First-principles data

LaSc5 [Cm]
functional: r2SCAN meta-GGA
La 5d PDOS at E_F (states/eV/La atom): 0.85
La 4f PDOS at E_F (states/eV/La atom): 0.14
Sc 3d PDOS at E_F (states/eV/Sc atom): 0.90

CoAl7 [No. 225]
functional: PBEsol+DMFT
largest long-lived d-shell local moment in the paramagnetic state: 0.203 μ_B
largest instantaneous d-shell magnetic moment: 1.381 μ_B
quasiparticle mass renormalisation: 1.163

low clinoenstatite MgSiO3
functional: a hybrid's calculation of manganese's light (HSE06 ΔSCF on r²SCAN+U's structure, scaled to measurement)
E_em(Mn²⁺): 1.823 eV

Y4TeSe5 [No. 12], at 300 K
functional: r²SCAN+rVV10
wavenumber below which modes carry 50% of the heat in a polycrystal with 100 nm grains: 61 cm⁻¹
wavenumber below which modes carry 90% of the heat in a polycrystal with 100 nm grains: 140 cm⁻¹

melt-quenched amorphous Zr2Al2O7, silver at the aluminum position, mean over sites
functional: HSE06 hybrid DFT
remark: this method failed its lab check; a learned potential made the glass
(+/0) level relative to the valence band maximum: 1.14 eV
(+/0) level's depth below the conduction band minimum: 4.13 eV
(0/−) level relative to the valence band maximum: 2.01 eV
(0/−) level's depth below the conduction band minimum: 3.26 eV
(−/2−) level relative to the valence band maximum: 2.34 eV
(−/2−) level's depth below the conduction band minimum: 2.94 eV

TaRh2Al [No. 225]
functional: SCAN
density of electronic states g(E) within roughly 0.2 eV on either side of the Fermi level: 0.987 states/eV per atom
Fermi-surface average of v_F: 2.696 10⁵ m/s

cubic SnF3(100)/cubic Si(100)
functional: r²SCAN+rVV10
minimum interfacial distance: 1.65 angstrom

CsGaCl3 [No. 2]
functional: r²SCAN+rVV10 shifted to the HSE06 gap
RI (long-wavelength limit): 1.73
electronic part of the relative permittivity (ε_el): 2.99
n(589 nm): 1.76
birefringence in the long-wavelength limit: 0.022
589 nm birefringence: 0.029
Abbe number (ν_d): 34

BiScO4 [No. 65], tin at the bismuth position, in equilibrium with the phases into which the crystal would decompose
functional: r²SCAN with HSE06 band edges
remark: further charges may be stable
defect formation energy ΔH_D,q (q = +1, E_F = E_V): 1.85 eV
defect formation energy ΔH_D,q (q = 0, E_F = E_V): 1.45 eV
defect formation energy ΔH_D,q (q = -1, E_F = E_V): 2.08 eV

Sc2Se3 [No. 11], at 300 K
functional: r²SCAN+rVV10
median group velocity of heat-carrying phonons along the direction of highest thermal conductivity: 1.7 km s⁻¹
median lifetime of phonons carrying heat along the best-conducting direction: 10 ps

(001)-oriented β-Ta surface [No. 136], terminated by 4 Ta over 11 Ta
functional: r2SCAN meta-GGA
E_vac − E_F: 3.72 eV
measured: Ta (Im-3m): work function = 4.15 eV (single crystal, (001) face)

gamma′-Ni3Al [No. 221]
functional: r2SCAN meta-GGA
remark: without LO-TO splitting
maximum zone-center phonon frequency (no LO-TO splitting): 345 cm⁻¹

Ba2RuZnO6 [No. 225]
functional: r2SCAN meta-GGA
remark: not the ground state
atomic volume: 13.1 Å^3/atom

LiMn(CO3)2 [No. 2], at 300 K
functional: r²SCAN+U
median mean free path of heat-carrying phonons: 12 nm
median group velocity of heat-carrying phonons: 3.9 km s⁻¹
median lifetime of the phonons responsible for heat conduction: 3.3 ps

ZnIr2S4 [Fd-3m]
functional: r2SCAN meta-GGA
elastic stiffness C11: 188 GPa
elastic stiffness C12: 88.3 GPa
elastic stiffness C44: 59.1 GPa

Bi3SbTe6 [No. 166], fluorine at the tellurium position, site 3a at 0 0 0, in the growth that favours it most
functional: r²SCAN+rVV10 with HSE06 band edges
defect formation energy ΔH_D,q (q = +1, E_F = E_V): 0.90 eV
defect formation energy ΔH_D,q (q = 0, E_F = E_V): 1.58 eV
defect formation energy ΔH_D,q (q = -1, E_F = E_V): 2.02 eV

Zr3TaV4Ge4 [No. 107]
functional: SOGGA
density of electronic states g(E) within roughly 0.4 eV on either side of the Fermi level: 0.488 states/eV per atom

Y2TiNbSi2 [No. 115]
functional: r2SCAN meta-GGA
number of 3p electrons per silicon atom in filled states: 3.2
occupied Si 3p band center relative to the Fermi level: -2.33 eV

InNbO4 [No. 65]
functional: r2SCAN meta-GGA
energy above the hull (EAH): 55 meV/atom
cohesive energy (E_coh): 5.82 eV atom⁻¹
crystallographic density D_x: 6.09 g cm⁻³

fcc Au(100)/cubic MgSe(100)
functional: r²SCAN+rVV10
remark: this method failed a lab check: work of separation
work of separation: 0.878 J/m²

LaSbO4 [No. 88]
functional: SevenNet-l3i5+D3(BJ) (machine-learned potential)
atomic volume: 14.3 Å^3/atom

Sr2Bi2O2Se3 [C2/m], +3% biaxial strain in the (001) plane, other dimensions held
functional: r2SCAN meta-GGA
remark: doubtful
hole conductivity effective mass (directional harmonic mean): 0.388 m0

BN [No. 216], silicon at the boron position, in the growth that favours it most
functional: r²SCAN with HSE06 band edges
remark: further charges may be stable
defect formation energy ΔH_D,q (q = +1, E_F = E_V): -0.40 eV

ZrIrSn [No. 189]
functional: r2SCAN meta-GGA
small-sphere absorption in water over the 400–700 nm range: 8.6 μm²/μm³
small-sphere absorption in water over the 700–1350 nm range: 3.5 μm²/μm³